Crystal; Space group; Case; Method; Result; expt.
tetragonal Li2SrCaN2; P4mm, #99; -; r2SCAN meta-GGA; "density ρ 3.56 g/cc; ΔE vs. competing phases 107 meV per atom; E_coh per atom 3.35 eV atom⁻¹"; -
cubic Nb3Au; Pm-3n, #223; -; r2SCAN+SOC; electronic DOS in a window of about ±0.2 eV centered on the Fermi energy 1.388 states/eV per atom; -
rhombohedral cadmium chloride (CdCl2); R-3m, #166; +2.4% uniaxial strain along [11-20]; PBE+D3(BJ); "energy relative to the unstrained structure 1.594 meV per atom; longitudinal stress in uniaxial tension (+) or compression (−) 0.955 GPa"; -
tetragonal CuGaGe2P4; P-42c, #112; -; r2SCAN meta-GGA; "density ρ 4.32 g/cc; ΔE vs. competing phases 13 meV per atom; E_coh per atom 3.74 eV atom⁻¹"; -
Y3Si2O6Cl5; C2/m; -; r2SCAN meta-GGA; theoretical Eg 5.2 eV; -
hexagonal Na3Sm2Er3Cl18; P-6, #174; -; r2SCAN+rVV10; cell volume per atom 23 A^3/atom; -
orthorhombic antimony(III) oxide (Sb2O3); Cmc21, #36; -; r2SCAN+rVV10; "density ρ 5.63 g/cc; E_coh per atom 4.26 eV atom⁻¹"; "Sb2O3 (orthorhombic, Pccn): density 5.7 g/cm³ (approximate); Sb2O3 (phase not stated): cohesive energy 4.14 eV per atom (heats of formation)"
tetragonal AlRuReO6; P42nm, #102; -; r2SCAN meta-GGA; net magnetization 0.0 μB per atom; -
Li4Fe3RuO8; R-3m; -; r2SCAN+U; "density ρ 4.82 g/cc; ΔE vs. competing phases 42 meV per atom; density of states at the Fermi level 0.19 per eV per atom"; -
monoclinic Li3Ni2In3O8; C2, #5; -; r2SCAN+U; theoretical direct band gap 2.55 eV; -
calcite-type aluminum orthoborate; -; -; HSE06 hybrid DFT; theoretical direct band gap 8.08 eV; -
triclinic sodium nitrate (NaNO3); P-1, #2; -; r2SCAN meta-GGA; bulk modulus 21 GPa; NaNO3 (R-3c): bulk modulus 26.2 GPa
tetragonal ordered Mg2Sn0.5Si0.5; P4/mmm, #123; -; GGA-PBEsol; "density ρ 2.908 g/cc; average nearest-neighbor distance ⟨dNN⟩ 2.800 Å; Si–neighbour distance averaged over the 8 closest atoms 2.786 Å; Sn–neighbour distance averaged over the 8 closest atoms 2.873 Å"; -
monoclinic tritin tetroxide (Sn3O4); P21/c, #14; -; a calculation of effective masses (r2SCAN on HSE06's structure, without spin-orbit coupling); "mean hole effective mass mh* 1.43 m₀; DOS effective mass of electrons mde 1.10 m₀; smallest principal value of the conduction-band effective mass tensor 0.29 m₀; largest principal value of the conduction-band effective mass tensor 2.55 m₀; splitting between the lowest and next conduction bands at the conduction band minimum 0.70 eV; DOS effective mass md* for holes 3.43 m₀"; -
tetragonal NaNbO3; P4/mbm; -; HSE06 hybrid DFT; theoretical direct band gap 3.34 eV; NaNbO3 (Pbcm): smallest direct gap 4.45 eV (295 K, spectroscopic ellipsometry)
orthorhombic La2NiAu; Amm2, #38; -; r2SCAN meta-GGA; formation energy -0.5 eV atom⁻¹; -
trigonal Li2GaAlO4; P-3m1, #164; -; GGA-PBEsol; frequency of the lowest Γ-point optical mode (negative values denote imaginary frequencies) -221.0 cm-1; -
cubic YMgHgIn; F-43m, #216; -; r2SCAN meta-GGA; line resistivity at 8 nm linewidth and 300 K (square cross-section, r2SCAN) 46.1 μΩ-cm; -
half-Heusler LuAuSn; -; -; HSE06 hybrid DFT; theoretical direct band gap 1.47 eV; -
orthorhombic ScTaO3F2; Pba2, #32; -; PBE0; theoretical Eg 5.1 eV; -
Hg in 400 nm of Ga21In15N36, doped to 3e16 cm⁻³; -; -; VASP (PBE+U); open-circuit voltage 1.48 V; -
KLiTe; P63/mmc; -; r2SCAN+rVV10; formation energy -1.2 eV atom⁻¹; -
cubic Li4Cu3AlP4; P-43m, #215; -; r2SCAN meta-GGA; "lowest plasma energy ħω_p over all polarisations 3.83 eV; fraction of incident solar radiation absorbed by a flat surface 52 %; plasmonic figure of merit −ε′/ε″ at 633 nm 0.00; optical reflectivity at a wavelength of 633 nm 4 %; daylight transmittance at a film thickness of 10 nm 90 %; reflectivity difference ΔR between polarisations at λ = 633 nm 0 points"; -
pyrargyrite silver thioantimonite; -; -; GGA-PBE; "density ρ 5.41 g/cc; ΔE vs. competing phases 2 meV per atom; E_coh per atom 2.92 eV atom⁻¹"; density 5.85 g/cm³ (pyrargyrite, 298 K)